Computed values

Li2VO2(PO4) (Pna21)
functional: DFT-HSE06
theoretical min. direct gap: 4.93 eV
bandgap calculated with spin–orbit coupling (SOC): 4.88 eV

ScYBaO<sub>4</sub> (Pnma)
functional: DFT-HSE06
theoretical min. direct gap: 5.29 eV
bandgap calculated with spin–orbit coupling (SOC): 5.28 eV

PtZnBi<sub>2</sub>O<sub>6</sub> (P2<sub>1</sub>/c)
functional: DFT-HSE06
theoretical min. direct gap: 2.45 eV
bandgap calculated with spin–orbit coupling (SOC): 2.36 eV
theoretical direct band gap with SOC: 2.40 eV

CuAg<sub>5</sub>F<sub>8</sub> (I-4)
functional: DFT-HSE06
theoretical min. direct gap: 1.85 eV

RhCs<sub>3</sub>F<sub>7</sub> (P4/mbm)
functional: DFT-HSE06
theoretical min. direct gap: 2.14 eV

Cd<sub>5</sub>CaAs<sub>2</sub>Cl<sub>6</sub> (P-3m1)
functional: DFT-HSE06
theoretical min. direct gap: 3.04 eV
bandgap calculated with spin–orbit coupling (SOC): 2.88 eV

CsIrTe2 (R3m)
functional: r2SCAN+rVV10
theoretical min. direct gap: 1.31 eV
bandgap calculated with spin–orbit coupling (SOC): 0.97 eV

Mg<sub>2</sub>SeS (R-3m)
functional: r2SCAN+rVV10
theoretical min. direct gap: 3.44 eV

K<sub>2</sub>ThB<sub>2</sub>O<sub>6</sub> (R-3m)
functional: DFT-r2SCAN
theoretical min. direct gap: 4.52 eV
bandgap calculated with spin–orbit coupling (SOC): 4.52 eV

perovskite barium zirconium sulfide, geometry: r2SCAN-rVV10
functional: r2SCAN0
theoretical min. direct gap: 2.69 eV
experimental value: band gap = 1.81 eV (distorted perovskite, ceramic, 300 K, photoluminescence)

RuK<sub>2</sub>Br<sub>6</sub> (C2/m)
functional: DFT-HSE06
theoretical min. direct gap: 1.69 eV

Ba3In2O6 (I4/mmm)
functional: DFT-HSE06
theoretical min. direct gap: 2.86 eV
bandgap calculated with spin–orbit coupling (SOC): 2.12 eV
experimental value: band gap = 2.8 eV (tetragonal, powder)

Ca<sub>2</sub>SrCs<sub>3</sub>F<sub>9</sub> (P-3m1)
functional: DFT-HSE06
theoretical min. direct gap: 8.97 eV
bandgap calculated with spin–orbit coupling (SOC): 8.93 eV

YAgCs<sub>2</sub>Br<sub>6</sub> (Fm-3m)
functional: DFT-HSE06
theoretical min. direct gap: 4.90 eV
bandgap calculated with spin–orbit coupling (SOC): 4.47 eV
density ρ: 4.28 g/cm³
decomposition energy (negative if stable): 5 meV atom⁻¹

V<sub>2</sub>RuBaO<sub>8</sub> (P-3)
functional: DFT-HSE06
theoretical min. direct gap: 1.92 eV

IrYbO<sub>3</sub> (Cmcm)
functional: DFT-HSE06
theoretical min. direct gap: 1.87 eV